First-principles data

We ran r²SCAN on lithium molybdenum selenide (LiMo3Se3) (Pcca) and found that its density is 5.73 g/cm³, its energy above competing phases is 9 meV/atom and its cohesive energy is 4.45 eV/atom.
When AgTi2 (I4/mmm) (+3% biaxial strain in the (001) plane, other dimensions held) is calculated with GGA-PBE, the density of states within about 0.2 eV of the Fermi level is 0.635 states/eV per atom, the mean Fermi velocity is 3.417 10⁵ m/s, the energy relative to the unstrained cell is 20.89 meV/atom and the mean in-plane stress, positive in tension is 6.065 GPa.
When zinc selenide (ZnSe) (Fm-3m) is calculated with WC (remark: doubtful: it includes the strain energy of another functional's geometry), the energy relative to the wurtzite structure is 250.7 meV/atom.
When Al2InScN4 (R3m) is calculated with PET-MAD-S 1.6 (machine-learned potential) (remark: without LO-TO splitting), the highest zone-center phonon frequency is 748 cm⁻¹.
When Ca3PN (Pm-3m) is calculated with HSE, the theoretical least direct gap is 1.61 eV.
We ran PBEsol+U+V (U and V by linear response) on spinel MnFe2O4 (Fd-3m) (element: Fe) and found that its largest moment of an atom by PBEsol+U+V is 3.98 μB.
When MoVC (I-4m2) is calculated with r²SCAN, the resistivity times mean free path, ρλ (along c) is 34.55 10⁻¹⁶ Ω m², the Poisson's ratio (Hill average) is 0.272, the longitudinal speed of sound in a polycrystal is 7.103 km/s, the transverse speed of sound in a polycrystal is 3.977 km/s and the elastic Debye temperature is 578.6 K.
We ran GFN1-xTB (tight binding) on rock-salt TiC (Fm-3m) (at 3 GPa) (remark: without LO-TO splitting) and found that its highest zone-center phonon frequency is 392 cm⁻¹.
When ZrAl2Te4Br2 (P-3m1) (element: Te) is calculated with r²SCAN, with a core hole, the mean Te 3d5/2 binding energy with a core hole is 573.13 eV and the range of the Te 3d5/2 binding energies over the sites is 1.73 eV.
When AlTiZr2H (P4/mmm) is calculated with r²SCAN, the formation energy is -0.40 eV per atom.
We ran EDIP (force field) on zincblende silicon carbide (+2.4% uniaxial strain along [110]) and found that its energy relative to the unstrained cell is 6.757 meV/atom and its uniaxial stress, positive in tension is 8.513 GPa.
We ran GGA-PBEsol on HgAg2Pd (P4/mmm) and found that its net magnetic moment is 0.00 μB per atom.
Experimentally, BaCl2 (Pnma) has a formation enthalpy of -855 kJ/mol (298 K). We ran DFT-LDA on fluorite-type barium chloride and found that its formation energy is -2.81 eV per atom.
When HfSeS (P21/m) is calculated with r²SCAN, the static permittivity behind the polarons is 26.3.
Experiment gives NaCl (Fm-3m) at ambient pressure a Young's modulus of 40 GPa (polycrystal, hot forged), a C11 of 48.6 GPa (single crystal, 298 K) and a C12 of 12.7 GPa (single crystal, 298 K, adiabatic). Experiment gives NaCl (cubic, Fm-3m) at ambient pressure a shear modulus of 15 GPa (polycrystal, 293 K). Experiment gives NaCl (rock-salt, Fm-3m) at ambient pressure a C44 of 12.6 GPa (single crystal, 293 K). We ran DFT-LDA on rocksalt sodium chloride (Fm-3m) (at 6 GPa) and found that its shear modulus (Hill average) is 24.34 GPa, its Young's modulus (Hill average) is 64.16 GPa, its elastic constant C11 is 132.9 GPa, its elastic constant C12 is 21.61 GPa and its elastic constant C44 is 12.94 GPa.
When ErScO3 (Pnma) is calculated with GGA-PBE, the density is 7.03 g/cm³ and the energy above competing phases is 43 meV/atom.
When LiZnP (F-43m) (-2.25% uniaxial strain along [111]) is calculated with PET-OMAD-S (machine-learned potential), the energy relative to the unstrained cell is 3.493 meV/atom and the uniaxial stress, positive in tension is -3.300 GPa.
We ran DFT-LDA on Zr4PSBr4 (Pm) and found that its density is 5.66 g/cm³ and its states at Fermi level is 0.27 per eV per atom.
We ran r²SCAN+rVV10 on K2PtI6 (Fm-3m) and found that its bulk modulus is 17 GPa.
We ran r²SCAN on Mn7PoO12 (Pmm2) and found that its theoretical band gap is 0.00 eV.
When CoSO4F (C2/c) is calculated with r²SCAN+U, the largest atomic moment is 3.07 μB, the magnetisation is 0.00 T and the lead of parallel spins over the best other order is -60.2 meV per magnetic atom.
In the lab, unstrained MnPS3 (C2/m) shows an ordered moment of 4.43 μB (for Mn, by neutron diffraction). When manganese phosphorus trisulfide (MnPS3) (C2/m) (+0.8% biaxial strain in the (001) plane) is calculated with rev-vdW-DF2, the largest spin moment on one atom is 4.170 μB, the energy relative to the unstrained cell is 0.917 meV/atom and the mean in-plane stress, positive in tension is 1.031 GPa.
We ran GGA-PBEsol on MoWC (R3m) (remark: without LO-TO splitting) and found that its highest zone-center phonon frequency is 675 cm⁻¹.
We ran PET-OMAD-S (machine-learned potential) on Pt5Li (P6/mmm) and found that its shear modulus (Hill average) is 84.74 GPa, its Young's modulus (Hill average) is 221.4 GPa, its elastic constant C11 is 272.5 GPa, its elastic constant C12 is 123.5 GPa, its elastic constant C13 is 134.7 GPa and its elastic constant C33 is 423.3 GPa.